## Ti2VPd [P4/mmm, no. 123]
r2SCAN results
energy above hull: 0.0 meV/atom
cohesive energy: 4.88 eV/atom
states at Fermi level: 0.84 per eV per atom
unenhanced Sommerfeld coefficient: 7.88 mJ/(mol K²)
density: 6.84 g/cm³

## Ti3B2O [Immm, no. 71]
PBEsol+DMFT results
electronic heat capacity coefficient γ: 3.666 mJ/(mol K²)

## CaMg2SbAs [P3m1, no. 156]
PBEsol results
lowest optical phonon at the zone centre (negative if imaginary): 93.04 cm⁻¹
mean linear thermal expansion coefficient at 300 K: 14.21 10⁻⁶/K
thermal expansion coefficient across the c axis at 300 K: 12.57 10⁻⁶/K
thermal expansion coefficient along the c axis at 300 K: 17.51 10⁻⁶/K
mean Grüneisen parameter at 300 K: 1.302
heat capacity at constant pressure at 300 K: 119.20 J/(mol K)

## BaAc3Fe4O12 [Amm2]
r2SCAN+U results
energy above hull: 5 meV/atom
states at Fermi level: 0.10 per eV per atom
unenhanced Sommerfeld coefficient: 4.8 mJ/(mol K²)
density: 8.14 g/cm³
formation energy with spin-orbit coupling: -2.680 eV/atom

## CuAu6Zn2 [P4_2/mnm, no. 136]
r2SCAN results
energy above hull: 2 meV/atom
cohesive energy: 3.18 eV/atom
states at Fermi level: 0.27 per eV per atom
unenhanced Sommerfeld coefficient: 5.67 mJ/(mol K²)
density: 15.85 g/cm³
formation energy with spin-orbit coupling: -0.144 eV/atom

## MgVBr6 [R-3, no. 148]
PBEsol+DMFT results
electronic heat capacity coefficient γ: 71.952 mJ/(mol K²)

## TiV2Ta3Ge3 [Amm2], +4.5% shear strain between [001] and [100]
PBEsol+DMFT results
electronic heat capacity coefficient γ: 40.095 mJ/(mol K²)

## Sc6Mn2Bi [Immm, no. 71]
r2SCAN results
energy above hull: 84 meV/atom
cohesive energy: 3.86 eV/atom
states at Fermi level: 0.51 per eV per atom
unenhanced Sommerfeld coefficient: 10.89 mJ/(mol K²)
density: 4.88 g/cm³
formation energy with spin-orbit coupling: -0.187 eV/atom

## RuIr3 [Pm-3m, no. 221]
PBEsol+DMFT results
electronic heat capacity coefficient γ: 8.940 mJ/(mol K²)

## LaMoO4 [C2/c, no. 15]
PBEsol+DMFT results
electronic heat capacity coefficient γ: 30.816 mJ/(mol K²)

## MnSi2 [P6_422, no. 181]
PBEsol+DMFT results
electronic heat capacity coefficient γ: 12.915 mJ/(mol K²)

## HfSeTe [F-43m]
PET-OMAD-S (machine-learned potential) results
lowest optical phonon at the zone centre (negative if imaginary): 51.80 cm⁻¹
mean linear thermal expansion coefficient at 300 K: 12.97 10⁻⁶/K
mean Grüneisen parameter at 300 K: 0.947
heat capacity at constant pressure at 300 K: 73.35 J/(mol K)
entropy at 298.15 K: 126.63 J/(mol K)

## La4RuZn3 [Pmm2, no. 25]
PBEsol+DMFT results
electronic heat capacity coefficient γ: 17.080 mJ/(mol K²)

## ScV3O9 [C2/c, no. 15]
r2SCAN results
vibrational entropy (50 K): 30 J/(mol K)
vibrational entropy (100 K): 83 J/(mol K)
vibrational entropy (200 K): 186 J/(mol K)
vibrational entropy (298 K): 272 J/(mol K)
vibrational entropy (600 K): 458 J/(mol K)
vibrational entropy (1000 K): 611 J/(mol K)

## YRh2Sn4 [Pnma, no. 62]
r2SCAN results
energy above hull: 11 meV/atom
cohesive energy: 4.63 eV/atom
states at Fermi level: 0.28 per eV per atom
unenhanced Sommerfeld coefficient: 4.55 mJ/(mol K²)
density: 8.72 g/cm³
formation energy with spin-orbit coupling: -0.618 eV/atom

## WC-type MoP, (11-20) biaxial strain, ε = +2%
PBEsol+DMFT results
electronic heat capacity coefficient γ: 2.070 mJ/(mol K²)
measured: MoP (P-6m2): Sommerfeld coefficient = 2.38 mJ/(mol K²) (from the heat capacity, on a single crystal)

## Ti4CoIr [Cmmm, no. 65]
PET-OMat, harmonic, at constant volume, on a structure that the potential relaxed and DFT didn't results
harmonic heat capacity at 298 K by a learned potential: 137.4 J/(mol K)

## (100)-oriented FeCo8 surface [I4/mmm, no. 139], 3.7 Å thin film
PBEsol+DMFT results
electronic heat capacity coefficient γ: 210.06 mJ/(mol K²)

## Ti3TaCd2C2 [P3m1, no. 156]
PBEsol+DMFT results
electronic heat capacity coefficient γ: 15.816 mJ/(mol K²)

## Ti2Mo2C3 [C2/m], +0.75% biaxial strain in the (001) plane
PBEsol+DMFT results
electronic heat capacity coefficient γ: 6.769 mJ/(mol K²)

## La4Pt2In5 [P2/m, no. 10]
r2SCAN results
energy above hull: 84 meV/atom
cohesive energy: 4.38 eV/atom
states at Fermi level: 0.70 per eV per atom
unenhanced Sommerfeld coefficient: 18.0 mJ/(mol K²)
density: 8.30 g/cm³
formation energy with spin-orbit coupling: -0.822 eV/atom

## FePO4 [Cmcm]
r2SCAN+U results
vibrational entropy (50 K): 3.0 J/(mol K)
vibrational entropy (100 K): 16.8 J/(mol K)
vibrational entropy (200 K): 54.0 J/(mol K)
vibrational entropy (298 K): 88.2 J/(mol K)
vibrational entropy (600 K): 168.6 J/(mol K)
vibrational entropy (1000 K): 238.2 J/(mol K)
measured: FePO4 (P3121): standard entropy = 122.2 J/(mol K) (298.15 K, PPMS calorimetry)

## TaRhP [P-62m]
r2SCAN results
energy above hull: 46 meV/atom
cohesive energy: 6.44 eV/atom
states at Fermi level: 0.38 per eV per atom
unenhanced Sommerfeld coefficient: 2.67 mJ/(mol K²)
density: 12.27 g/cm³
formation energy with spin-orbit coupling: -0.838 eV/atom

## Ag2GaSnSe4 [I-4, no. 82]
r2SCAN+rVV10 results
energy above hull: 103 meV/atom
cohesive energy: 3.29 eV/atom
states at Fermi level: 0.51 per eV per atom
unenhanced Sommerfeld coefficient: 9.60 mJ/(mol K²)
density: 5.54 g/cm³
formation energy with spin-orbit coupling: -0.329 eV/atom

## Mg2MnPd5 [Pbam, no. 55]
r2SCAN results
energy above hull: 8 meV/atom
cohesive energy: 3.97 eV/atom
states at Fermi level: 0.29 per eV per atom
unenhanced Sommerfeld coefficient: 5.36 mJ/(mol K²)
density: 8.66 g/cm³

## ordered YSb0.2As0.8 [I4/m, no. 87]
r2SCAN+rVV10 results
energy above hull: 26 meV/atom
cohesive energy: 5.40 eV/atom
states at Fermi level: 0.09 per eV per atom
unenhanced Sommerfeld coefficient: 0.42 mJ/(mol K²)
density: 5.65 g/cm³
formation energy with spin-orbit coupling: -1.722 eV/atom

## La2CoPd3Ge4 [P4mm, no. 99]
r2SCAN results
energy above hull: 16 meV/atom
cohesive energy: 4.82 eV/atom
states at Fermi level: 0.61 per eV per atom
unenhanced Sommerfeld coefficient: 14.4 mJ/(mol K²)
density: 8.41 g/cm³

## LaWMoSi2C [Pmmm]
r2SCAN results
energy above hull: 8 meV/atom
cohesive energy: 6.21 eV/atom
states at Fermi level: 0.40 per eV per atom
unenhanced Sommerfeld coefficient: 5.64 mJ/(mol K²)
density: 8.23 g/cm³
formation energy with spin-orbit coupling: -0.462 eV/atom

## MnNiGa2 [P4/mmm, no. 123]
r2SCAN results
energy above hull: 62 meV/atom
cohesive energy: 3.68 eV/atom
states at Fermi level: 0.44 per eV per atom
unenhanced Sommerfeld coefficient: 4.16 mJ/(mol K²)
density: 8.14 g/cm³

## Ti2Pd2Cu3 [C2/m, no. 12]
r2SCAN results
energy above hull: 60 meV/atom
cohesive energy: 4.51 eV/atom
states at Fermi level: 0.52 per eV per atom
unenhanced Sommerfeld coefficient: 8.61 mJ/(mol K²)
density: 8.60 g/cm³

## SrCu3O4 [Pm-3n]
r2SCAN+U, quasi-harmonic to first order, at constant pressure, with the electrons' part, if any results
heat capacity at constant pressure at 300 K by r2SCAN+U: 167.2 J/(mol K)

## Au9InBi2 [P-1, no. 2]
r2SCAN results
energy above hull: 57 meV/atom
cohesive energy: 3.14 eV/atom
states at Fermi level: 0.32 per eV per atom
unenhanced Sommerfeld coefficient: 9.0 mJ/(mol K²)
density: 15.42 g/cm³
formation energy with spin-orbit coupling: 0.032 eV/atom